Calculated properties

1. SrP$_8$N$_{14}$ (space group Cmcm): HSE calculated smallest direct gap 5.58 eV, calculated electronic band gap E$_g$ with SOC included 5.58 eV
2. ZrNCl (space group R-3m): HSE calculated smallest direct gap 3.18 eV, calculated electronic band gap E$_g$ with SOC included 2.73 eV; vs lab value: smallest direct gap = 3.4 eV (at an unstated temperature, by optical absorption), band gap = 2.5 eV